[r2SCAN+rVV10] trigonal GeSb4Te7: bulk modulus B = 34 GPa
[DFT (r2SCAN)] hexagonal NbAuAl [P6_3/mmc, no. 194]: bulk modulus B = 165 GPa
[r2SCAN+rVV10] monoclinic ZnInGaTe2Se2 [C2, no. 5]: bulk modulus B = 38 GPa
[DFT (r2SCAN)] hexagonal TiAuZn4 [P6/mmm, no. 191]: bulk modulus B = 118 GPa
[DFT (r2SCAN)] Ca2Al3O5(OH)3 [Cmce]: bulk modulus B = 94 GPa
[DFT (r2SCAN)] K2Pt(CN)6 [P-31m]: bulk modulus B = 16 GPa
[DFT (r2SCAN)] trigonal MgPd2CuGa2 [P-3m1, no. 164]: bulk modulus B = 90 GPa
[DFT (r2SCAN)] EuNi2P2 [I4/mmm]: bulk modulus B = 115 GPa [lab value: bulk modulus = 147.9 GPa (high-pressure powder XRD)]
[BLYP] delta′-LiAl3 [Pm-3m, no. 221]: bulk modulus B = 51 GPa
[DFT (PBEsol)] ullmannite-type PdSbS: bulk modulus B = 106 GPa
[DFT (r2SCAN)] tetragonal Co3Ni2 [P4/mmm, no. 123]: bulk modulus B = 219 GPa
[r2SCAN+rVV10] HgMoAsPSe2 [P3m1]: bulk modulus B = 39 GPa
[r2SCAN+U] hexagonal CaMnO3 [P6_322, no. 182]: bulk modulus B = 116 GPa [lab value: CaMnO3 (orthorhombic perovskite, Pnma): bulk modulus = 195 GPa (300 K, synchrotron powder XRD in diamond anvil cell)]
[DFT (r2SCAN)] TbCoC2 [Amm2]: bulk modulus B = 182 GPa
[PET-OMAD-S (machine-learned potential)] loellingite FeAs2, under 4 GPa pressure: bulk modulus B = 161 GPa
[MACE-MPA-0 (machine-learned potential)] CaAcGaO4 [I4mm]: bulk modulus B = 131 GPa
[DFT (r2SCAN)] HfZrN2 [R-3m]: bulk modulus B = 270 GPa
[DFT (r2SCAN)] tetragonal PaAl2Ge [P4/mmm, no. 123]: bulk modulus B = 104 GPa
[DFT (r2SCAN)] orthorhombic YMgZn [Pnma, no. 62]: bulk modulus B = 58 GPa
[DFT (r2SCAN)] HfTi5C4 [C2/m]: bulk modulus B = 180 GPa
[PET-OMAD-S (machine-learned potential)] Ag2Au4In [Cm]: bulk modulus B = 128 GPa
[DFT (r2SCAN)] cubic MgTaIrZn [F-43m, no. 216]: bulk modulus B = 178 GPa
[r2SCAN+D4] monoclinic AuSe [P2_1/c, no. 14]: bulk modulus B = 41 GPa
[DFT (r2SCAN)] Ta2RhIrSn2 [Pm]: bulk modulus B = 189 GPa
[r2SCAN+rVV10] Ca2MgTe3 [R-3m]: bulk modulus B = 45 GPa
[DFT (r2SCAN)] orthorhombic Sr3GeBr2 [Immm, no. 71]: bulk modulus B = 26 GPa
[DFT (PBEsol)] CsRbS [R-3m]: bulk modulus B = 16 GPa
[DFT (r2SCAN)] rhombohedral Ca3FeRhO6 [R-3c, no. 167]: bulk modulus B = 136 GPa
[PET-OMat-S (machine-learned potential)] trigonal BaLaPd2As2 [P-3m1, no. 164]: bulk modulus B = 70 GPa
[r2SCAN+rVV10] TiSn(PO4)2 [P21/m]: bulk modulus B = 56 GPa
[DFT (r2SCAN)] W2Co9Ni [P4/mmm]: bulk modulus B = 258 GPa
[PET-OMat-S (machine-learned potential)] monoclinic Sb2Te2Se [P2_1/m, no. 11]: bulk modulus B = 25 GPa [lab value: Sb2Te2Se (R-3m): bulk modulus = 44 GPa (powder, high-pressure X-ray diffraction)]